When HfCrIr6 (P4/mmm) is calculated with r2SCAN meta-GGA, the total magnetic moment per atom is 0.11 μB/atom. When ZnPbSi4N2 (P-6m2) is calculated with HSE06 hybrid DFT, the electronic DOS in a window of about ±0.2 eV centered on the Fermi energy is 0.314 states/eV per atom. When YRhPt4 (Cmmm) is calculated with r2SCAN meta-GGA, the density of states at the Fermi energy including spin-orbit interaction is 0.57 per eV per atom and the binding energy per atom relative to free atoms (SOC included) is 5.66 eV per atom. We ran r2SCAN+rVV10 on RbLiTiSe3 (C2/c) and found that its effective hole mass along a direction tilted 14° from the normal to the a–b plane is 0.33 m₀, its m* of holes at 14° from the a-axis is 0.51 m₀ and its effective mass of holes in the b direction is 2.2 m₀. We ran r2SCAN meta-GGA on HfTaC (Pnma) and found that its ħω_p is 3.84 eV, its Fermi velocity vF (rms) is 4.23 ×10⁵ m/s, its ρ·λ is 15.0 ×10⁻¹⁶ Ω m², its minimum plasma energy ħω_p is 2.87 eV, its max. plasma freq. is 5.16 eV and its resistivity scaling figure of merit ρλ for the best axis is 8.92 ×10⁻¹⁶ Ω m². When Lu2Ta3N4 (P63/mmc) is calculated with r2SCAN meta-GGA, the volumetric mass density is 14.12 g/cm3, the energy relative to competing phases is 37 meV/atom, the cohesive energy of the solid is 7.28 eV per atom and the N(EF) is 0.16 per eV per atom. When TiWAl10 (P312) (+1.5% equibiaxial strain in (0001)) is calculated with HSE06 hybrid DFT (remark: doubtful), the total magnetic moment per atom is 0.10 μB/atom. We ran r2SCAN with spin–orbit coupling on Rb4K2BiAs (P-6m2) and found that its valence-band spin splitting is 0.00 meV and its conduction-band spin splitting is 0.00 meV. When Sn3NO4F3 (R3) is calculated with SevenNet-l3i5 (machine-learned potential), the elastic stiffness constant C44 is 4.00 GPa, the Hill-averaged Poisson ratio is 0.361, the aggregate compressional wave velocity VP is 1.879 km s⁻¹, the isotropic aggregate VS is 0.875 km s⁻¹ and the Debye temperature derived from elastic moduli is 110.8 K. We ran EAM (force field) on Ti3Mo5 (Cmmm) (remark: without LO-TO splitting) and found that its ω_max(Γ) is 304 cm-1. We ran r2SCAN meta-GGA on Y2Zr3Si4 (P21/c) and found that its ħω_p is 2.14 eV, its Fermi velocity vF (rms) is 2.41 ×10⁵ m/s, its ρ·λ is 27.6 ×10⁻¹⁶ Ω m², its minimum plasma energy ħω_p is 2.03 eV, its max. plasma freq. is 2.27 eV and its resistivity scaling figure of merit ρλ for the best axis is 24.9 ×10⁻¹⁶ Ω m². We ran r2SCAN meta-GGA on MoSi2-type TaNi2 and found that its electron occupation of the 5d subshell per tantalum atom is 4.1, its mean energy of the filled tantalum 5d states measured from the Fermi level is -3.21 eV, its electron occupation of the 3d subshell per nickel atom is 8.8 and its mean energy of the filled nickel 3d states measured from the Fermi level is -2.27 eV. We ran r2SCAN with HSE06 band edges on a fluorine-on-oxygen substitution (F_O) in LiC2O2 (C2/m) (lattice site 4i, frac. coords [0.19, 0, 0.13]) and found that its (+/0) charge transition level above the VBM is 1.95 eV, its (+/0) charge transition level below the CBM is 1.75 eV, its (0/−) charge transition level above the VBM is 2.32 eV and its (0/−) charge transition level below the CBM is 1.38 eV. We ran r2SCAN meta-GGA on Mn3Ge (Pm-3n) and found that its unsigned quadrupole coupling constant (QCC) of Ge is 8.08 MHz and its maximum germanium nuclear quadrupole resonance (NQR) frequency is 1.35 MHz. We ran HSE06+D3(BJ) on a phosphorus-on-selenium substitution (P_Se) (site 3 of 4) in TaMo3Se8 (Pmm2) (1 of 16 replaced) (remark: doubtful: the cells may differ in a second way, such as a distortion that only some of them made, so their differences needn't come from the stated change) and found that its energy of substitution is 1.36 eV. We ran r2SCAN meta-GGA on ScS (P63/mmc) and found that its daylight transmittance of a 10 nm film is 54 %, its width of the hyperbolic frequency range is 0.00 eV and its average interband ε₂ between 800 and 2500 nm is 38. We ran r2SCAN+rVV10 on K3SnTe3 (P21/c) and found that its ratio of bulk to shear moduli (K/G) is 1.75, its vl is 2.74 km s⁻¹, its vt is 1.56 km s⁻¹, its average speed of sound is 1.73 km s⁻¹, its characteristic Debye temperature Θ is 151 K and its minimum phonon thermal conductivity is 0.28 W/m·K. When the (013) surface of Ba3Al2Sn2 (Immm) (ending in half a plane of Ba over Sn) is calculated with r2SCAN meta-GGA, the E_vac − EF is 3.21 eV. We ran AM05 on MnGaGe (P4/nmm) (no spin) (remark: doubtful: it includes the strain energy of another functional's geometry) and found that its energy relative to the FM-initialized state is -6.04 meV per Mn atom. We ran r2SCAN+rVV10 on Tl2PrScTe4 (P2/m) (remark: 4f levels left out) and found that its ΔE_hull is 22 meV/atom, its volumetric mass density is 6.79 g/cm3 and its SOC-corrected formation energy is -1.108 eV per atom. We ran r2SCAN with spin–orbit coupling on electrons as charge carriers in Ba2ZnO3 (C2/c) and found that its peak thermoelectric power factor per relaxation time at 300 K for a thermopower magnitude of 100 μV/K or more is 2.5 ×10¹⁰ W/(m K² s) and its peak thermoelectric power factor per relaxation time at 600 K for a thermopower magnitude of 100 μV/K or more is 15 ×10¹⁰ W/(m K² s). We ran SevenNet-l3i5 (machine-learned potential) on Hf2ZrTiN2 (Pm) (superlattice with a 1 + 1 repeat) and found that its bulk modulus K is 173 GPa. Experimentally, Ge3N4 (Fd-3m) has a shear modulus of 141 GPa (γ, spinel, nanoindentation), a density of 6.57 g/cm³ (γ, spinel) and a bulk modulus of 254 GPa (room-temperature compression curve). We ran r2SCAN meta-GGA on cubic spinel Ge3N4 and found that its modulus of elasticity in shear is 182 GPa, its E-modulus is 438 GPa, its Poisson's coefficient ν is 0.20, its volumetric mass density is 6.56 g/cm3, its bulk modulus under hydrostatic loading is 247 GPa and its universal anisotropy factor AU is 0.66. When Cu2MnZr8(PO4)12 (P-1) is calculated with r2SCAN+U, the mean Bader atomic volume of copper is 18.3 Å3, the mean Bader atomic volume of manganese is 12.6 Å3, the mean Bader atomic volume of zirconium is 10.1 Å3, the mean Bader atomic volume of phosphorus is 2.8 Å3 and the mean Bader atomic volume of oxygen is 16.8 Å3. When CaAg(SeO3)2 (C2/c) is calculated with r2SCAN meta-GGA, the bulk modulus K is 51 GPa. We ran r2SCAN+rVV10 on melt-quenched amorphous 59TiO2–41BaO (mol%) (remark: a learned potential made the glass) and found that its constant-volume specific heat (harmonic approximation, 100 K) is 0.212 kJ/(kg K), its constant-volume specific heat (harmonic approximation, 150 K) is 0.301 kJ/(kg K), its constant-volume specific heat (harmonic approximation, 200 K) is 0.368 kJ/(kg K), its constant-volume specific heat (harmonic approximation, 250 K) is 0.417 kJ/(kg K), its constant-volume specific heat (harmonic approximation, 300 K) is 0.453 kJ/(kg K) and its constant-volume specific heat (harmonic approximation, 400 K) is 0.500 kJ/(kg K). We ran r2SCAN meta-GGA on NiAs (P-6m2) and found that its closest Ni–As contact distance is 2.42 Å. We ran r2SCAN meta-GGA on LaY2RhPd2Sn3 (Amm2) and found that its density of states at the Fermi energy including spin-orbit interaction is 0.42 per eV per atom. We ran r2SCAN meta-GGA on Mg2ZnSeS2 (Cmc21) and found that its mean Bader charge on magnesium atoms is 1.67 e, its mean Bader charge on zinc atoms is 0.91 e, its mean Bader charge on selenium atoms is -1.25 e and its mean Bader charge on sulfur atoms is -1.50 e. When C4H8BF4N5 (P-1) is calculated with r2SCAN+rVV10, the electron occupation of the 2p subshell per nitrogen atom is 3.9, the normalized first moment of the occupied N 2p projected density of states about the VBM is -4.53 eV, the electron occupation of the 2p subshell per fluorine atom is 5.6 and the normalized first moment of the occupied F 2p projected density of states about the VBM is -4.00 eV. We ran r2SCAN meta-GGA on Sc3InO (Pm-3m) and found that its superconducting gap Δ is 0.020 meV, its superconducting London penetration depth is 67 nm, its ξ is 2600 nm, its electronic specific heat coefficient γ including electron-phonon enhancement is 10 mJ/(K² mol of formula units), its electronic density of states N(EF) for both spin directions is 0.66 per eV per atom and its Drude plasma energy is 3.4 eV. When TiAl3 on Cd2SeTe(001) is calculated with r2SCAN meta-GGA, the interface energy per unit area is 0.78 J m-2.